- Lu2Ru2O7 (Fd-3m, Z = 8, neutron diffraction): volume of the conventional unit cell (experimental) 1023 Å³
- Ta5Sb4 (I4/m, 18 atoms per cell, 293 K, diffraction): volume of the conventional unit cell (experimental) 371.1 Å³
- USn3 (L1_2 (AuCu3 type), Pm-3m, 4 atoms per cell): volume of the conventional unit cell (experimental) 97.9 Å³
- InS (Pnnm, Z = 4, diffraction): volume of the conventional unit cell (experimental) 186.3 Å³
- BaTlVO4 (Pnma, 28 atoms per cell, diffraction): volume of the conventional unit cell (experimental) 483.1 Å³
- TiSe2 (1T high-temperature phase, P-3m1, Z = 1, single crystal, 300 K, synchrotron single-crystal XRD): volume of the conventional unit cell (experimental) 65.19 Å³
- KGaSb2 (Cmce, 128 atoms per cell, diffraction): volume of the conventional unit cell (experimental) 4092 Å³
- InSn2Br5 (I4/mcm, Z = 4, crystal structure refinement): volume of the conventional unit cell (experimental) 991 Å³
- AuGd (CsCl type, Pm-3m, Z = 1, 298 K): volume of the conventional unit cell (experimental) 46.69 Å³
- NpSi2Ru2 (I4/mmm, 10 atoms per cell, diffraction): volume of the conventional unit cell (experimental) 163.3 Å³